With r2SCAN+rVV10 with HSE06 band edges, we obtain for a vacant iodine site in monoclinic HfI4 (C2/c, no. 15) (8f site at (0.05, 0.37, 0.12), most favorable growth conditions for the defect) a formation energy in the +1 charge state with the Fermi level at the valence band maximum of -0.65 eV, a formation energy in the 0 charge state with the Fermi level at the valence band maximum of 1.24 eV and a formation energy in the -1 charge state with the Fermi level at the valence band maximum of 3.85 eV.
Calculations on monoclinic AgPd2S (P21/c, no. 14) with r²SCAN yield a PDOS(E_F) of palladium 4d orbitals per eV per atom of Pd of 0.49, a PDOS(E_F) of silver 4d orbitals per eV per atom of Ag of 0.074 and a PDOS(E_F) of sulfur 3p orbitals per eV per atom of S of 0.61.
Calculations on monoclinic F5FeMn (C2/c, no. 15) with r2SCAN+U yield a second-order elastic constant C46 of 2.0 GPa.
With r2SCAN+rVV10 with HSE06 band edges, we obtain for WSi2(101) deposited on ZrCoBi(110) (remark: this method failed a lab check: a barrier's change between two metals on one substrate) an n-SBH of 0.69 eV and a p-SBH of 0.60 eV.
With GGA-PBEsol, we obtain for Cu5Ag3 (Amm2) a mean density of states in a window of roughly ±0.2 eV centred on E_F of 0.328 states/eV per atom.
Calculations on tetragonal BLaNPt (P4/nmm, no. 129) with GGA-PBEsol yield a lowest ω_opt(Γ) (< 0 if imaginary) of 63.33 cm-1 and a ρ_ph(300 K) along c of 22.04 μΩ·cm.
Calculations on trigonal Be2Co3V (P-3m1, no. 164) with r²SCAN yield a shear modulus G of 123 GPa and a Young's modulus of 305 GPa.
With r2SCAN-L, we obtain for orthorhombic In2O4Sr (Ama2, no. 40) (+1.5% (001) biaxial strain) an electron effective mass m* of 0.32 m_e.
Calculations on an orthorhombic GeSb2Te4(010) slab (Pbam, no. 55) (Te-terminated, with Sb beneath) with r2SCAN+rVV10 yield an average surface stress (f_xx + f_yy)/2 (positive in tension) of 0.1 N/m.
With r²SCAN, we obtain for Zr2MnB2 (P4/mbm) a net magnetic moment μ of 0.00 Bohr magnetons per atom.
With HSE, we obtain for monoclinic O3SnZr (P21/c, no. 14) a calculated smallest direct band-gap energy E_g,dir of 1.95 eV, a calculated band gap in the presence of spin-orbit coupling of 1.89 eV, a crystallographic density D_x of 6.00 g/cm³ and a formation energy with respect to competing phases of 35 meV/atom.
With r2SCAN+U, we obtain for the (01-15) surface of MgTi4V7O16 (R-3m) a surface energy per unit area of 1.76 J m-2.
Calculations on Hg substituting for Ga in Ba2InGaO5 (Ima2) (1 in 4) with DSH (remark: doubtful) yield a cell spin magnetic moment of 1 μ_B.
With PBE0, we obtain for a pair made of chlorine on the oxygen site and lithium on the gallium site in beta-Ga2O3 a complex binding energy for Cl(O)• + Li(Ga)× -> (Cl(O)–Li(Ga))• (positive = bound) of 1.24 eV, a complex binding energy for Cl(O)• + Li(Ga)′ -> (Cl(O)–Li(Ga))× (positive = bound) of 1.55 eV and a complex binding energy for Cl(O)• + Li(Ga)′′ -> (Cl(O)–Li(Ga))′ (positive = bound) of 1.85 eV.
With r²SCAN, we obtain for orthorhombic Ca3Pd3Zn (Cmcm, no. 63) a second-order elastic constant C44 of 33.2 GPa, a second-order elastic constant C55 of 27.2 GPa and a second-order elastic constant C66 of 27.3 GPa.
As measured, Bi2S3 (Pnma) has a band gap of 1.3 eV (orthorhombic). Calculations on bismuthinite (Bi2S3) with r2SCAN0 yield a calculated energy band gap of 2.97 eV.
Calculations on monoclinic Br5CuTl (C2/c, no. 15) with r2SCAN+U+rVV10 yield a closest Cu–Br contact distance of 2.34 Å and a closest Tl–Br contact distance of 2.57 Å.
With r²SCAN, we obtain for Y4ZrN5 (I4/m) a zz component of the Y electric-field-gradient tensor in its principal axis system of 3.34 ×10²¹ V/m², an Y-site field-gradient asymmetry parameter of 0.17, a zz component of the Zr electric-field-gradient tensor in its principal axis system of 7.79 ×10²¹ V/m², a Zr-site field-gradient asymmetry parameter of 0.00, a Zr quadrupolar coupling constant C_Q (absolute value) of 33.2 MHz and a maximum zirconium nuclear quadrupole resonance (NQR) frequency of 9.95 MHz.
With r²SCAN, we obtain for L12-ordered NiPt3 an atomization energy per atom with SOC of 5.08 eV per atom.
With r²SCAN, we obtain for SrCa3Pd (Amm2) a ρλ along the worst axis of 32.9 ×10⁻¹⁶ Ω m².
Calculations on AgAsO3 (R-3) with r2SCAN + spin-orbit coupling (remark: The undoped crystal's own electrons and holes change the coefficient by 10 μV/K or more up to 10¹⁹ per cm³ at 900 K, and the second set's often at heavier doping and lower temperature too. Those values hang on the gap, and on giving electrons and holes the same relaxation time. r2SCAN usually makes a gap too narrow. HSE06 gives these bands a gap of 2.17 eV) yield a Seebeck coefficient S (undoped, DOS scattering, 600 K) of -773 μV K⁻¹ and a Seebeck coefficient S (undoped, DOS scattering, 900 K) of -501 μV K⁻¹.
With rigid-ion Morse (force field), we obtain for Ba2MgO3 (Immm) a mean atomic volume of 16.8 Å3/atom.
With r2SCAN+rVV10 with HSE06 band edges, we obtain for selenium on the zinc site in monoclinic SeTe2Zn3 (Cc, no. 9) (4a (0.03, 0.42, 0.02)) (remark: further charges may be stable) an E(2+/+) - E_VBM of 0.02 eV, an E_CBM - E(2+/+) of 2.20 eV, an E(+/0) - E_VBM of 0.40 eV, an E_CBM - E(+/0) of 1.83 eV, an E(0/2−) - E_VBM of 1.33 eV and an E_CBM - E(0/2−) of 0.90 eV.
Calculations on orthorhombic C3FeSc3 (Cmcm, no. 63) with r²SCAN yield a ρλ along the worst axis of 51.9 ×10⁻¹⁶ Ω m².
Calculations on monoclinic GaLa2NiO6 (C2/m, no. 12) (NM calculation) with r²SCAN yield a mean atomic volume of 11.5 Å3/atom.
With r2SCAN+rVV10, we obtain for ruthenium-99 Mössbauer spectra of monoclinic Br6CdRbRu (C2, no. 5) a Ru isomer shift δ (vs. Ru metal) of -0.69 mm/s, a Ru quadrupole interaction eQV_zz of 1.28 mm/s, a zz component of the Ru electric-field-gradient tensor in its principal axis system of 16.5 ×10²¹ V/m² and a Ru-site field-gradient asymmetry parameter of 0.22.
With r²SCAN, we obtain for tetragonal AgPd6Rh (P4/mmm, no. 123) an electronic density of states at the Fermi level N(E_F) of 0.94 per eV per atom.
Calculations on 1L-MoSe2 supported on TaC(100) with r2SCAN+rVV10 yield an unrelaxed W_sep of 0.652 J m-2, an interfacial spacing of 3.07 Å, a work function Φ of the contact of 3.65 eV and a change in vacuum level upon adsorption of the 2D material of 0.482 eV.
Calculations on tetragonal Ag2InSr3 (P4/mmm, no. 123) with r²SCAN yield a shear modulus G of 16.4 GPa, a Young's modulus of 41.8 GPa, a Poisson's ratio σ of 0.28, a crystallographic density D_x of 5.33 g/cm³, a modulus of hydrostatic compression of 31.0 GPa and a Ranganathan–Ostoja-Starzewski anisotropy index of 0.18.
With DD-RSH-CAM, we obtain for Sn on Sb's site in InSb2S4Cl (C2/m) (site 4i at 0.45 0 0.22) (remark: further charges may be stable) an E(+/−) - E_VBM of 0.73 eV and an E_CBM - E(+/−) of 1.58 eV.
Calculations on orthorhombic CuSSb (Pmn21, no. 31) with LDA yield a mean atomic volume of 18.8 Å3/atom.
Calculations on monoclinic Au2La4PtRh (P2/m, no. 10) with r²SCAN yield a La 5d orbital occupancy per atom of 2.0, a lanthanum 5d band centre (filled states only, Fermi level at zero) of -2.50 eV, a La 4f orbital occupancy per atom of 0.2, a lanthanum 4f band centre (filled states only, Fermi level at zero) of -2.34 eV, a Rh 4d orbital occupancy per atom of 8.4 and a rhodium 4d band centre (filled states only, Fermi level at zero) of -2.50 eV.